DFT results

According to r²SCAN+rVV10, silver niobium selenide (Ag3NbSe4) [P-43m] has an Ag phonon band center of 92 1/cm, a Nb phonon band center of 213 1/cm and a Se phonon band center of 156 1/cm.

At the r2SCAN level, the Sc-Co-Zn compound Sc4CoZn3 [P4/mmm] shows an EFG V_zz (Co) of 0.41 ×10²¹ V/m², a quadrupole asymmetry parameter for cobalt of 0.00, a magnitude of e²qQ/h at the Co site of 4.20 MHz and a highest zero-field quadrupole resonance frequency of the Co nuclei of 0.901 MHz.

At the r2SCAN level, C40 molybdenum disilicide shows a D_calc of 6.33 g/cm3, an E_compound − E_competing phases of 30 meV/atom and an atomization energy per atom of 5.43 eV/atom. Measurements on it find a density of 6.32 g/cm³ (β, CrSi2 type).

At the r2SCAN level, lutetium bismuth oxide (LuBiO4) [P2_1/c] (uniaxially strained by -0.5% along [001]) shows a calculated VBM–CBM gap of 1.16 eV.

At the r2SCAN level, calcium osmium hydride (Ca2OsH6) [Fm-3m] shows a DOS effective mass m_d* of the conduction band of 1.6 m_0, a conduction-band effective DOS at 300 K of 4.8e+19 cm⁻³, an energy offset of the second conduction band from the first of 0.91 eV, a hole eff. mass of 8.3 m_0, a valence-band density-of-states effective mass of 29 m_0 and a N_v at 300 K of 3.9e+21 cm⁻³.

According to r2SCAN, AgBaI5Br [P1] (remark: doubtful: the average over energy may be far from the value at the Fermi level itself, and can even change the other way) has a near-Fermi-level density of states (DOS, window half-width ≈ 0.2 eV) of 0.580 states/eV per atom.

According to r²SCAN with HSE06 band edges, interstitial hydrogen (H_i) in Cu4KAsS4 [P2_1] has a zero-phonon line for hole capture in charge state 0 of 1.22 eV, a relaxation energy E_rel (hole capture, initial charge 0) of 0.38 eV, an average vibrational quantum for hole capture by a center of charge 0 of 17 meV, a Huang–Rhys factor S (lower bound, hole capture, q = 0) of 22.7, a crossing-point barrier for nonradiative multiphonon hole capture by the center in charge state 0 of 0.45 eV and an E_em (radiative h⁺ capture, initial charge 0) of 0.83 eV.

At the r2SCAN level, the Ca-Mg-Pt-Ga compound Ca2MgPt4Ga3 [P-4m2] shows an EFG V_zz (Ca) of 1.38 ×10²¹ V/m², a quadrupole asymmetry parameter for calcium of 0.25, a magnitude of e²qQ/h at the Ca site of 1.37 MHz, a highest zero-field quadrupole resonance frequency of the Ca nuclei of 0.291 MHz, an EFG V_zz (Mg) of 0.08 ×10²¹ V/m² and a quadrupole asymmetry parameter for magnesium of 0.00.

At the r2SCAN level, the (100) facet of Er-Ni-Sn compound ErNiSn [Pnma] (outermost layer Er, subsurface NiSn) shows a workfunction of 2.73 eV.

At the r2SCAN level, the Ta-W-Mo compound TaW5Mo2 [Pbam] shows a colour parameter L* of 78, an a* (CIELAB colour) of 3, a CIELAB b* of 0.00 and a CIELAB chroma C* of 3.

At the r2SCAN level, an indium–oxygen divacancy (V_In–V_O) in bixbyite indium oxide [Ia-3] shows a relative energy of the most stable configuration found at 4.78 Å separation (q = -1, closest pair set to zero) of 1.25 eV and a relative energy of the most stable configuration found at 4.98 Å separation (q = -1, closest pair set to zero) of 0.96 eV.

According to r²SCAN+U, zinc tantalum vanadium oxide (Zn2Ta2VO8) [C2/c] has a hole effective mass along the b axis of 4.2 m_0.

According to r²SCAN+rVV10, Ba2GaZrSe5 [Cmc21] has an average volume per atom of 28.0 Å³/atom.

According to r2SCAN, Fe5SiB2 [I4/mcm] has a maximum atomic magnetic moment μ_max of 2.57 Bohr magnetons, a net magnetization of 1.67 T, an unsigned degree of spin polarisation at E_F of 38 % and an E(lowest non-FM order) − E(FM) of 32 meV per magnetic atom. As measured, it has a saturation moment per atom of 1.133 μB (tetragonal Cr5B3 type, ceramic, 5 K, SQUID magnetometry).

According to mTASK, barium cadmium copper phosphide (BaCdCu2P2) [P-3m1] has a near-Fermi-level density of states (DOS, window half-width ≈ 0.2 eV) of 0.047 states/eV per atom.

According to r2SCAN, hafnium zirconium titanium nitride (Hf4Zr2TiN8) [I4/mmm] has a shear modulus of elasticity of 178 GPa and a Young's modulus of elasticity of 434 GPa.

At the HSE06+SOC level, holes in the valence band of AuBaSeF [Cmme] shows a peak thermoelectric power factor per relaxation time at 300 K of 5.8 ×10¹⁰ W/(m K² s), a peak thermoelectric power factor per relaxation time at 600 K of 11 ×10¹⁰ W/(m K² s) and a peak thermoelectric power factor per relaxation time at 900 K of 15 ×10¹⁰ W/(m K² s).

At the PBEsol level, B2 BeCu shows a shear modulus of elasticity of 79 GPa and a Young's modulus of elasticity of 202 GPa.

According to r²SCAN+SOC, the Co-Pd-Cu compound CoPdCu [P4/nmm] has a m_L(Co) with spins along the c direction of 0.078 Bohr magnetons, a m_L(Pd) with spins along the c direction of 0.017 Bohr magnetons, a Co orbital moment for magnetization along the a axis of 0.069 Bohr magnetons and a Pd orbital moment for magnetization along the a axis of 0.017 Bohr magnetons.

At the r²SCAN+rVV10 level, a film of Pnma NaMgF3 (101) on P4/nmm WO3 (001), fit 2 shows a work of separation (WoS) of 0.357 J/m², a minimum distance across the interface d_min of 2.12 angstrom and an interface dipole barrier of 0.719 eV.

At the r²SCAN+D3(BJ)-ATM level, orthorhombic CuGeO3 [Pmma] (remark: not the ground state) shows a maximum spin magnetic moment on a single atom of 0.713 Bohr magnetons.

At the r²SCAN shifted to the HSE06 gap level, UB12H12 [P31c] shows a n_o(589 nm) of 1.61 and a refractive index n_c at 589 nm of 2.24.

At the HSE12 level, Sc3SiTe2(010) [C2/m] (film 12.0 angstroms in thickness) (remark: doubtful: it includes the strain energy of another functional's geometry) shows a γ_surf of 1.47 J/m².

At the HSE06 level, CB electrons in thallium samarium sulfide (TlSmS2) [R-3m] shows a thermoelectric power at 300 K and a carrier density of 1e+18 cm⁻³ of -640 uV/K, a thermoelectric power at 300 K and a carrier density of 1e+19 cm⁻³ of -442 uV/K, a thermoelectric power at 300 K and a carrier density of 1e+20 cm⁻³ of -249 uV/K and a thermoelectric power at 300 K and a carrier density of 1e+21 cm⁻³ of -83 uV/K.